CrOCl [Pmmn, No. 59]
functional: PBE+D3
rigidity modulus μ of the isotropic aggregate: 28.0 GPa
E (polycrystalline average): 68.4 GPa
isotropic Poisson ratio ν: 0.221
elastic constant C11: 144 GPa
elastic constant C12: 25.9 GPa
elastic constant C13: 12.4 GPa

perovskite KMgF3 [Pm-3m, No. 221]
functional: BEEF-vdW
rigidity modulus μ of the isotropic aggregate: 42.1 GPa
E (polycrystalline average): 103 GPa
isotropic Poisson ratio ν: 0.226
elastic constant C11: 115 GPa
elastic constant C12: 36.9 GPa
elastic constant C13: 36.9 GPa
lab value: shear modulus 48.8 GPa, Poisson's ratio 0.233 (cubic perovskite, 293 K, Hill average of single-crystal elastic constants, ultrasonic pulse), C11 138 GPa, C12 43.6 GPa

CdSb-type ZnSb
functional: rVV10
rigidity modulus μ of the isotropic aggregate: 26.8 GPa
E (polycrystalline average): 67.2 GPa
isotropic Poisson ratio ν: 0.256
elastic constant C11: 74.5 GPa
elastic constant C12: 28.8 GPa
elastic constant C13: 30.1 GPa
lab value: shear modulus 30.6 GPa (polycrystal, 295 K, from ultrasonic speeds and density), Young's modulus 80.6 GPa (single crystal, 300 K, Hill average of ultrasonic elastic constants), Poisson's ratio 0.253 (single crystal, 300 K, Hill average of ultrasonic elastic constants)

praseodymium aluminum oxide PrAlO3 [R-3c, No. 167]
functional: DFT-LDA
rigidity modulus μ of the isotropic aggregate: 118 GPa
E (polycrystalline average): 299 GPa
isotropic Poisson ratio ν: 0.268
elastic constant C11: 367 GPa
elastic constant C12: 157 GPa
elastic constant C13: 113 GPa